Simulation summary

Compound & Space group & System & Theory & Remark & Result & lab value \\
\hline
hexagonal NiGe & P6/mmm & - & DFT (r2SCAN) & - & calculated band gap 0.0 eV & - \\
monoclinic YAgRbCl$_{5}$ & C2/c & - & r2SCAN+rVV10 & - & energy above hull 52 meV/atom; cohesive energy 3.95 eV/atom; density 3.21 g/cm³ & - \\
MgHfN2 & I41/amd & - & SG4 & - & lowest optical phonon at the zone centre (negative if imaginary) 136.4 cm⁻¹ & - \\
TlCrGeTe3 & P21/m & - & r2SCAN+rVV10 & - & states at Fermi level with spin-orbit coupling 0.10 per eV per atom & - \\
Ca2O6ScTa & R-3 & - & DFT (r2SCAN) & without LO-TO splitting & highest zone-center phonon 834 cm-1 & - \\
tetragonal RhFeSi$_{2}$ & P4/mmm & in the unit cell of FeCoSi$_{2}$ & SCAN & - & density of states within about 0.2 eV of the Fermi level 0.343 states/eV per atom; mean Fermi velocity 4.601 10⁵ m/s; spin polarisation near the Fermi level 79.74 %; largest spin moment on one atom 1.028 μB & - \\
monoclinic ZrMgK$_{2}$Se$_{4}$ & P2/m & - & r2SCAN+SOC & - & valence spin splitting 0.00 meV; valence spin splitting coefficient α 0.00 eV Å; conduction spin splitting 0.00 meV; conduction spin splitting coefficient α 0.00 eV Å & - \\
monoclinic BiCaSr$_{2}$O$_{6}$ & P2$_{1}$/c & - & DFT (r2SCAN) & - & elastic constant (C44) 43.7 GPa; elastic constant (C55) 37.6 GPa; elastic constant (C66) 47.8 GPa; elastic constant (C15) 1.5 GPa; elastic constant (C25) -5.9 GPa; elastic constant (C35) 7.5 GPa & - \\
Sc6FeAs2 & P-62m & - & DFT (r2SCAN) & - & magnetisation 0.037 T; spin polarisation at Fermi level 38 % & - \\
trigonal InSc$_{2}$N$_{3}$ & P$\bar{3}$m1 & uniaxial [0001] strain of +0.5% & DFT (r2SCAN) & - & mean transverse strain -0.093 % & - \\
orthorhombic Pb$_{4}$NaS$_{5}$ & Immm & - & r2SCAN+rVV10 & - & plasma frequency along a 2.05 eV; plasma frequency along b 3.46 eV; plasma frequency along c 1.54 eV; highest plasma frequency of any direction 3.46 eV & - \\
Pb3Bi2S6 & Cmcm & - & BEEF-vdW & - & volume 27 Å³/atom & volume = 25.89 Å³/atom (diffraction) \\